At the DFT-r2SCAN level, Ta4NiP (P4/mcc, No. 124) shows a vibrational entropy (50 K) of 16.2 J/(mol K), a vibrational entropy (100 K) of 61.2 J/(mol K), a vibrational entropy (200 K) of 137.4 J/(mol K), a vibrational entropy (298 K) of 190.8 J/(mol K), a vibrational entropy (600 K) of 291.0 J/(mol K) and a vibrational entropy (1000 K) of 366.6 J/(mol K). According to DFT-r2SCAN, CaLa2S4 (I-42d, No. 122) has a vibrational entropy (50 K) of 21.0 J/(mol K), a vibrational entropy (100 K) of 72.8 J/(mol K), a vibrational entropy (200 K) of 164.5 J/(mol K), a vibrational entropy (298 K) of 227.5 J/(mol K), a vibrational entropy (600 K) of 345.1 J/(mol K) and a vibrational entropy (1000 K) of 433.3 J/(mol K). According to DFT-r2SCAN, La3AlO6 (Cmc21, No. 36) has a vibrational entropy (50 K) of 17 J/(mol K), a vibrational entropy (100 K) of 60 J/(mol K), a vibrational entropy (200 K) of 150 J/(mol K), a vibrational entropy (298 K) of 223 J/(mol K), a vibrational entropy (600 K) of 377 J/(mol K) and a vibrational entropy (1000 K) of 499 J/(mol K). According to DFT-r2SCAN, BaAl2GeS6 (P1) has a vibrational entropy (50 K) of 37 J/(mol K), a vibrational entropy (100 K) of 100 J/(mol K), a vibrational entropy (200 K) of 207 J/(mol K), a vibrational entropy (298 K) of 288 J/(mol K), a vibrational entropy (600 K) of 450 J/(mol K) and a vibrational entropy (1000 K) of 574 J/(mol K). At the DFT-r2SCAN level, Pb2(SeO4)F2 (C2/c) shows a vibrational entropy (50 K) of 43.2 J/(mol K), a vibrational entropy (100 K) of 105.3 J/(mol K), a vibrational entropy (200 K) of 202.5 J/(mol K), a vibrational entropy (298 K) of 271.8 J/(mol K), a vibrational entropy (600 K) of 411.3 J/(mol K) and a vibrational entropy (1000 K) of 521.1 J/(mol K). At the DFT-r2SCAN level, LuNiAl2 (Cmcm, No. 63) shows a vibrational entropy (50 K) of 9.6 J/(mol K), a vibrational entropy (100 K) of 34.0 J/(mol K), a vibrational entropy (200 K) of 80.8 J/(mol K), a vibrational entropy (298 K) of 115.2 J/(mol K), a vibrational entropy (600 K) of 181.6 J/(mol K) and a vibrational entropy (1000 K) of 231.6 J/(mol K). At the r2SCAN+rVV10 level, Cs4U(SCN)8 (P4/n) shows a vibrational entropy (50 K) of 197 J/(mol K), a vibrational entropy (100 K) of 412 J/(mol K), a vibrational entropy (200 K) of 708 J/(mol K), a vibrational entropy (298 K) of 914 J/(mol K), a vibrational entropy (600 K) of 1325 J/(mol K) and a vibrational entropy (1000 K) of 1662 J/(mol K). According to r2SCAN+rVV10, Ag2HgGeTeS3 (Cm, No. 8) has a vibrational entropy (50 K) of 77.6 J/(mol K), a vibrational entropy (100 K) of 152.8 J/(mol K), a vibrational entropy (200 K) of 260.0 J/(mol K), a vibrational entropy (298 K) of 332.8 J/(mol K), a vibrational entropy (600 K) of 467.2 J/(mol K) and a vibrational entropy (1000 K) of 568.0 J/(mol K). According to r2SCAN+rVV10, CuSO4 (P21/m) has a vibrational entropy (50 K) of 12.6 J/(mol K), a vibrational entropy (100 K) of 36.0 J/(mol K), a vibrational entropy (200 K) of 78.6 J/(mol K), a vibrational entropy (298 K) of 114.0 J/(mol K), a vibrational entropy (600 K) of 195.0 J/(mol K) and a vibrational entropy (1000 K) of 264.0 J/(mol K). Measurements on CuSO4 (Pnma) find a standard entropy of 109 J/(mol K) (298.15 K, evaluated compilation). At the r2SCAN+rVV10 level, Cs2AgSbCl6 double perovskite shows a vibrational entropy (50 K) of 106 J/(mol K), a vibrational entropy (100 K) of 227 J/(mol K), a vibrational entropy (200 K) of 381 J/(mol K), a vibrational entropy (298 K) of 476 J/(mol K), a vibrational entropy (600 K) of 648 J/(mol K) and a vibrational entropy (1000 K) of 775 J/(mol K). At the DFT-r2SCAN level, La3SiN4F (Pnma, No. 62) shows a vibrational entropy (50 K) of 17.1 J/(mol K), a vibrational entropy (100 K) of 62.1 J/(mol K), a vibrational entropy (200 K) of 145.8 J/(mol K), a vibrational entropy (298 K) of 211.5 J/(mol K), a vibrational entropy (600 K) of 347.4 J/(mol K) and a vibrational entropy (1000 K) of 457.2 J/(mol K). At the DFT-r2SCAN level, TiGeO4 (Cmmm, No. 65) shows a vibrational entropy (50 K) of 2.4 J/(mol K), a vibrational entropy (100 K) of 14.4 J/(mol K), a vibrational entropy (200 K) of 51.6 J/(mol K), a vibrational entropy (298 K) of 88.8 J/(mol K), a vibrational entropy (600 K) of 175.2 J/(mol K) and a vibrational entropy (1000 K) of 247.2 J/(mol K).